Computed values

PBEsol gives beta-LiAl (space group Fd-3m) (+2.25% biaxial strain in the (110) plane, other dimensions held) a phonon-limited resistivity at 300 K of 34.0 μΩ cm. As measured, unstrained LiAl (Fd-3m) has a resistivity of 27 μΩ cm (295 K).

HSE06+SOC predicts that conduction-band electrons in La4Ge3 (space group I-43d) has a highest power factor over relaxation time (300 K) of 7.9 ×10¹⁰ W/(m K² s), a highest power factor over relaxation time (600 K) of 26 ×10¹⁰ W/(m K² s) and a highest power factor over relaxation time (900 K) of 37 ×10¹⁰ W/(m K² s).

r2SCAN gives Be2TeSe (space group I-42d) a volume of 19.9 Å³/atom.

r2SCAN+rVV10 predicts that PbFCl-type BaHBr has a net moment of 0.00 μB/atom.